crystal & space group & case & theory & remark & result & experiment \\
\hline
La₃MoO₆ & R3̄, No. 148 & T/K = 300 & r²SCAN+U & - & lattice contribution to the thermal conductivity 6.9 W/(m·K); isotopically pure lattice thermal conductivity 6.9 W/(m·K); polycrystalline lattice thermal conductivity (100 nm grain size) 3.8 W/(m·K); lattice thermal diffusivity αL 3.3 mm²/s; volumetric heat capacity at constant volume 2.12 MJ/(m³ K); heat-capacity-weighted phonon–phonon linewidth in per cent of frequency 2.0 & - \\
open-framework Si (Si24) & - & T/K = 300 & r²SCAN & - & lattice contribution to the thermal conductivity 65 W/(m·K); isotopically pure lattice thermal conductivity 68 W/(m·K); polycrystalline lattice thermal conductivity (100 nm grain size) 21 W/(m·K); lattice thermal diffusivity αL 42 mm²/s; volumetric heat capacity at constant volume 1.53 MJ/(m³ K); heat-capacity-weighted phonon–phonon linewidth in per cent of frequency 0.33 & Si (diamond, Fd-3m): thermal conductivity 1.5 W/(cm K) \\
β-B₂O₃ & - & T/K = 300 & r²SCAN & - & lattice contribution to the thermal conductivity 110 W/(m·K); isotopically pure lattice thermal conductivity 110 W/(m·K); polycrystalline lattice thermal conductivity (100 nm grain size) 45 W/(m·K); lattice thermal diffusivity αL 45 mm²/s; volumetric heat capacity at constant volume 2.49 MJ/(m³ K); heat-capacity-weighted phonon–phonon linewidth in per cent of frequency 0.35 & B2O3 (amorphous): thermal conductivity 0.52 W/(m K) (298 K, hot-wire) \\
Cd4OS3 & Pmn21 & at 300 K & r²SCAN & - & a-axis phonon thermal conductivity κph 5.2 W/(m·K); κL along b 4.7 W/(m·K); c-axis lattice thermal conductivity 5.9 W/(m·K) & - \\
Cu3(SeO3)2Br2 & C2/m & at 300 K & r²SCAN+rVV10 & - & κL along b 3.2 W/(m·K) & - \\
LiMgVO4 & Cmcm & at 300 K & r²SCAN & - & lattice contribution to the thermal conductivity 8.3 W/(m·K); isotopically pure lattice thermal conductivity 8.3 W/(m·K); polycrystalline lattice thermal conductivity (100 nm grain size) 6.2 W/(m·K); lattice thermal diffusivity αL 3.0 mm²/s; volumetric heat capacity at constant volume 2.79 MJ/(m³ K); heat-capacity-weighted phonon–phonon linewidth in per cent of frequency 3.8 & - \\
ZnO & P3m1, No. 156 & T/K = 300 & r²SCAN & - & lattice contribution to the thermal conductivity 40 W/(m·K); isotopically pure lattice thermal conductivity 44 W/(m·K); polycrystalline lattice thermal conductivity (100 nm grain size) 19 W/(m·K); lattice thermal diffusivity αL 14 mm²/s; volumetric heat capacity at constant volume 2.81 MJ/(m³ K); heat-capacity-weighted phonon–phonon linewidth in per cent of frequency 0.74 & ZnO (P63mc): thermal conductivity 54 W/(m K) (300 K, handbook value) \\
Li4NH & I41/a & at 300 K & r²SCAN & - & lattice contribution to the thermal conductivity 7.8 W/(m·K); isotopically pure lattice thermal conductivity 7.9 W/(m·K); polycrystalline lattice thermal conductivity (100 nm grain size) 6.2 W/(m·K); lattice thermal diffusivity αL 2.7 mm²/s; volumetric heat capacity at constant volume 2.87 MJ/(m³ K); heat-capacity-weighted phonon–phonon linewidth in per cent of frequency 3.2 & - \\
Al₆Ge₅ & R3̄c, No. 167 & T/K = 300 & r²SCAN & - & lattice contribution to the thermal conductivity 6.5 W/(m·K); isotopically pure lattice thermal conductivity 6.6 W/(m·K); polycrystalline lattice thermal conductivity (100 nm grain size) 2.8 W/(m·K); lattice thermal diffusivity αL 3.4 mm²/s; volumetric heat capacity at constant volume 1.88 MJ/(m³ K); heat-capacity-weighted phonon–phonon linewidth in per cent of frequency 1.9 & - \\
PtRhF₆ & P1̄, No. 2 & T/K = 300 & r²SCAN & - & lattice contribution to the thermal conductivity 11 W/(m·K); isotopically pure lattice thermal conductivity 11 W/(m·K); polycrystalline lattice thermal conductivity (100 nm grain size) 8.1 W/(m·K); lattice thermal diffusivity αL 4.0 mm²/s; volumetric heat capacity at constant volume 2.74 MJ/(m³ K); heat-capacity-weighted phonon–phonon linewidth in per cent of frequency 2.3 & - \\
FeRuO₄ & I4₁md, No. 109 & T/K = 300 & r²SCAN+U & - & a-axis phonon thermal conductivity κph 14 W/(m·K); κL along b 14 W/(m·K); c-axis lattice thermal conductivity 16 W/(m·K) & - \\
K₃Ag₃As₂ & R3̄m, No. 166 & T/K = 300 & r²SCAN+rVV10 & - & a-axis phonon thermal conductivity κph 1.0 W/(m·K); κL along b 1.0 W/(m·K); c-axis lattice thermal conductivity 0.80 W/(m·K) & - \\
GdZnAsO & P4/nmm, No. 129 & T/K = 300 & r²SCAN & - & a-axis phonon thermal conductivity κph 7.7 W/(m·K); κL along b 7.7 W/(m·K); c-axis lattice thermal conductivity 2.8 W/(m·K) & - \\
MnCr₂Se₆ & C2/m, No. 12 & T/K = 600 & r²SCAN+rVV10 & metallic, and in good metals electrons carry most of the heat; the lattice part leaves out scattering by electrons, so may be too high & a-axis phonon thermal conductivity κph 1.6 W/(m·K); κL along b 4.8 W/(m·K); c-axis lattice thermal conductivity 2.4 W/(m·K) & - \\
Sr₅Sn₂As₆ & Pbam, No. 55 & T/K = 600 & r²SCAN+rVV10 & - & lattice contribution to the thermal conductivity 1.0 W/(m·K); isotopically pure lattice thermal conductivity 1.0 W/(m·K); polycrystalline lattice thermal conductivity (100 nm grain size) 0.85 W/(m·K); lattice thermal diffusivity αL 0.70 mm²/s; volumetric heat capacity at constant volume 1.43 MJ/(m³ K); heat-capacity-weighted phonon–phonon linewidth in per cent of frequency 3.5 & - \\
InGeNbO₆ & P4₂nm, No. 102 & T/K = 300 & r²SCAN & - & lattice contribution to the thermal conductivity 11 W/(m·K); isotopically pure lattice thermal conductivity 11 W/(m·K); polycrystalline lattice thermal conductivity (100 nm grain size) 7.1 W/(m·K); lattice thermal diffusivity αL 4.1 mm²/s; volumetric heat capacity at constant volume 2.74 MJ/(m³ K); heat-capacity-weighted phonon–phonon linewidth in per cent of frequency 1.9 & - \\
Cd₂SnAs₄ & Pnma, No. 62 & T/K = 300 & r²SCAN+rVV10 & - & a-axis phonon thermal conductivity κph 2.1 W/(m·K); κL along b 3.2 W/(m·K); c-axis lattice thermal conductivity 2.6 W/(m·K) & - \\
Cs₃Fe₂S₄ & Pnma, No. 62 & T/K = 300 & r²SCAN+rVV10 & - & a-axis phonon thermal conductivity κph 0.51 W/(m·K); κL along b 0.86 W/(m·K); c-axis lattice thermal conductivity 0.37 W/(m·K) & - \\
La₂O₂S & P6₃/mmc, No. 194 & T/K = 300 & r²SCAN & - & a-axis phonon thermal conductivity κph 11 W/(m·K); κL along b 11 W/(m·K); c-axis lattice thermal conductivity 7.3 W/(m·K) & La2O2S (hexagonal, P-3m1): thermal conductivity 0.05 W/(cm K), or 5 W/(m K) (single crystal) \\
SrLaGa₃O₇ & Cmm2, No. 35 & T/K = 300 & r²SCAN & - & a-axis phonon thermal conductivity κph 1.6 W/(m·K); κL along b 1.5 W/(m·K); c-axis lattice thermal conductivity 1.4 W/(m·K) & - \\
Ga2AlCrO6 & R3 & at 300 K & r²SCAN+U & - & a-axis phonon thermal conductivity κph 15 W/(m·K); κL along b 15 W/(m·K); c-axis lattice thermal conductivity 17 W/(m·K) & - \\
MgCr₅Se₈ & F4̄3m, No. 216 & T/K = 300 & r²SCAN & metallic, and in good metals electrons carry most of the heat; the lattice part leaves out scattering by electrons, so may be too high & lattice contribution to the thermal conductivity 3.9 W/(m·K); isotopically pure lattice thermal conductivity 3.9 W/(m·K); polycrystalline lattice thermal conductivity (100 nm grain size) 2.5 W/(m·K); lattice thermal diffusivity αL 2.2 mm²/s; volumetric heat capacity at constant volume 1.79 MJ/(m³ K); heat-capacity-weighted phonon–phonon linewidth in per cent of frequency 1.1 & - \\
Ag₂MnGeTe₄ & I4̄2m, No. 121 & T/K = 300 & r²SCAN+rVV10 & - & lattice contribution to the thermal conductivity 0.96 W/(m·K); isotopically pure lattice thermal conductivity 0.96 W/(m·K); polycrystalline lattice thermal conductivity (100 nm grain size) 0.71 W/(m·K); lattice thermal diffusivity αL 0.73 mm²/s; volumetric heat capacity at constant volume 1.30 MJ/(m³ K); heat-capacity-weighted phonon–phonon linewidth in per cent of frequency 4.7 & - \\
NdTm₃S₆ & P2₁/m, No. 11 & T/K = 600 & r²SCAN & - & a-axis phonon thermal conductivity κph 1.4 W/(m·K); κL along b 2.2 W/(m·K); c-axis lattice thermal conductivity 1.8 W/(m·K) & - \\